Calculated properties

[DFT-HSE06] monoclinic LaTaN3 [C2/m, no. 12]: theoretical least direct gap = 2.03 eV, theoretical band gap with spin-orbit coupling = 1.82 eV, theoretical least direct gap with spin-orbit coupling = 2.03 eV
[DFT-HSE06] tetragonal CuInSe2 [I-42m, no. 121]: theoretical least direct gap = 2.38 eV, theoretical band gap with spin-orbit coupling = 2.10 eV [measured: CuInSe2 (I-42d): band gap = 1.01 eV; CuInSe2 (phase not stated): band gap = 1.05 eV (single crystal, 4.2 K, exciton ground-state line plus exciton binding energy; Se-annealed, photoluminescence)]
[DFT-HSE06] triclinic RbUI2Br8 [P-1, no. 2]: theoretical least direct gap = 2.18 eV
[DFT-HSE06] trigonal KLuMg6Se4S4 [P-3m1, no. 164]: theoretical least direct gap = 2.95 eV
[DFT-HSE06] Co3V2O8 [Cmc21]: theoretical least direct gap = 3.34 eV
[G0W0 from PBE] cubic CsSnCl3 [Pm-3m], on the r2SCAN+rVV10 structure: theoretical least direct gap = 1.70 eV [measured: band gap = 2.83 eV (cubic perovskite, powder, 300 K, UV-visible diffuse reflectance)]
[DFT-HSE06] Na2In2Sb7As [P21/m]: theoretical least direct gap = 0.84 eV
[r2SCAN+U] triclinic Y3CuO6 [P-1, no. 2]: theoretical least direct gap = 1.27 eV
[DFT-HSE06] rhombohedral Na2TlAgBr6 [R3, no. 146]: theoretical least direct gap = 1.34 eV, theoretical band gap with spin-orbit coupling = 1.33 eV, theoretical least direct gap with spin-orbit coupling = 1.33 eV
[DFT-HSE06] monoclinic Zn2PdCl6 [C2/c, no. 15]: theoretical least direct gap = 3.21 eV, theoretical band gap with spin-orbit coupling = 3.13 eV
[DFT-HSE06] orthorhombic Gd3OsO7 [Amm2, no. 38]: theoretical least direct gap = 2.51 eV
[DFT-HSE06] orthorhombic NaAg3O2 [Ibam, no. 72]: theoretical least direct gap = 1.78 eV, theoretical band gap with spin-orbit coupling = 1.75 eV
[r2SCAN+U] orthorhombic KFeO2 [Pbca, no. 61]: theoretical least direct gap = 3.64 eV
[DFT-HSE06] monoclinic Rb3Nb2AsSe11 [Cc, no. 9]: theoretical least direct gap = 2.02 eV, theoretical band gap with spin-orbit coupling = 1.93 eV
[HSE06+D3] IBr [Cmcm], no spin: theoretical least direct gap = 2.57 eV, density = 4.81 g/cm³ [measured: IBr (orthorhombic, Cmc21): density = 4.3 g/cm³ (298 K)]
[DFT-HSE06] monoclinic SrAl4O7 [C2/c, no. 15]: theoretical least direct gap = 5.55 eV [measured: SrAl4O7 (C2/c): optical gap = 5.11 eV (powder, doped with 15% Dy3+, combustion synthesis, UV absorption)]
[DFT-HSE06] rhombohedral C8H18F6O6P2S2 [R-3m, no. 166]: theoretical least direct gap = 6.85 eV, theoretical band gap with spin-orbit coupling = 6.82 eV
[DFT-HSE06] monoclinic Ba6Sc2Al4O15 [P2/c, no. 13]: theoretical least direct gap = 5.37 eV, theoretical band gap with spin-orbit coupling = 5.38 eV
[DFT-HSE06] C14H14CuIN2O2 [Pc]: theoretical least direct gap = 1.65 eV, theoretical band gap with spin-orbit coupling = 1.60 eV, theoretical least direct gap with spin-orbit coupling = 1.60 eV
[DFT-HSE06] rhombohedral Cs3Ag3Bi2 [R-3m, no. 166]: theoretical least direct gap = 1.87 eV, theoretical band gap with spin-orbit coupling = 1.35 eV, theoretical least direct gap with spin-orbit coupling = 1.68 eV
[DFT-HSE06] monoclinic Ba2InSbO [P2_1/m, no. 11]: theoretical least direct gap = 0.68 eV, theoretical band gap with spin-orbit coupling = 0.52 eV, theoretical least direct gap with spin-orbit coupling = 0.66 eV
[DFT-HSE06] Ba3GaN3 [P63/m]: theoretical least direct gap = 1.28 eV, theoretical band gap with spin-orbit coupling = 1.17 eV
[DFT-HSE06] monoclinic Cs2CuBr3 [C2/c, no. 15]: theoretical least direct gap = 4.00 eV, theoretical band gap with spin-orbit coupling = 3.97 eV
[DFT-HSE06] C6H5NO2S3 [P21/c]: theoretical least direct gap = 3.77 eV, theoretical band gap with spin-orbit coupling = 3.73 eV